Simulation summary

According to r2SCAN with HSE06 band edges, interstitial S in Mg5CdS6 in C2/m, monoclinic has a ZPL position for electron capture by a center of charge +1 of 2.57 eV, a Franck–Condon shift for electron capture at charge +1 of 0.48 eV, an average phonon energy for electron capture in charge state +1 of 35 meV, a lower limit on the Huang–Rhys factor for electron capture by a center of charge +1 of 13.6, a classical electron capture barrier for charge state +1 of 2.26 eV and a vertical emission energy for radiative electron capture by the +1 state of 2.09 eV.
At the r2SCAN level, Na2SrOsO5 in Immm, orthorhombic shows a heat of formation of -1.87 eV/atom.
At the r2SCAN+rVV10 level, Ca4BiSbN in I4mm shows an unscreened intraband plasma energy of 2.48 eV, a smallest principal value of unscreened ħω_p of 2.11 eV, a lowest bulk plasmon energy of 1.55 eV, a spectral width of the transmission window above the plasmon of 0.00 eV, a solar energy absorption of an opaque layer of 68 % and a light transmittance τv of a 10 nm layer of 90 %.
According to r2SCAN+rVV10, TlCdPuTe3 in Cmcm, orthorhombic has a heat of formation of -0.85 eV/atom.
According to PBEsol, rock-salt CsBr in Fm-3m has a transverse sound velocity vt of the polycrystalline aggregate of 1.225 km/s and a Debye temperature from elastic constants of 113.2 K. When CsBr (CsCl structure, Pm-3m) is measured, the transverse speed of sound is 1.393 km/s (polycrystal, derived from elastic constants and density, VRH average) and the Debye temperature is 149.5 K (0 K, from elastic constants, low-temperature limit).
At the r2SCAN+rVV10 level, RbTlPaBr6 in P-31c, trigonal shows a principal EFG component Vzz at the Br site of 9.02 ×10²¹ V/m², a (Vxx − Vyy)/Vzz at the Br site of 0.53, an abs(CQ) for Br of 67.3 MHz and a highest zero-field quadrupole resonance frequency of the Br nuclei of 35.2 MHz.
At the r2SCAN level, Y2Mo4O15 in P21/c, monoclinic shows a cell volume per atom of 15.9 Å³/atom. In the lab, it shows a volume of 15.79 Å³/atom (293 K, diffraction).
At the PBEsol level, ZnAlSbTe in Pca21 shows a net magnetic moment μ of 0.00 μB/atom.
At the r2SCAN+rVV10 level, AgZn2GaTe4 in Cm, monoclinic shows a shear modulus of 20 GPa and a tensile modulus of 52 GPa.
According to r2SCAN, LaMg7Ag5 in Imm2, orthorhombic has a number of interstitial electrons per formula unit of 0.13.
According to r2SCAN, Cs3Sn2(SO4)2Cl3 in C2/m, monoclinic has a hole eff. mass (b direction) of 0.42 m0 and a mh* (∥ c) of 6.0 m0.
According to r2SCAN+U+rVV10, MnPO3F·2H2O in P-1, triclinic has a cell volume per atom of 9.2 Å³/atom.
At the r2SCAN level, SrInTaO5(10-2) surface in C2/c, monoclinic (top layer O, then O and SrInTaO) shows a surface energy σ of 1.01 J/m².
According to PBEsol+SOC, O-site N in K2LaO6I in Fm-3m, cubic (x_N = 16.7%) has a total magnetization of the cell of 1 μB, a largest local magnetic moment (spin contribution) of 0.509 μB and a maximum absolute m_orb over all atomic sites of 0.014 μB.
According to rev-vdW-DF2, Nb3WS8 in Cm, monoclinic has a cell volume per atom of 18.9 Å³/atom.
According to r2SCAN, YNiGa3 in I-4m2, tetragonal has a perceptual lightness L* of 74, a color coordinate a* of -1, a b* (CIELAB color) of -2 and a C* of 2.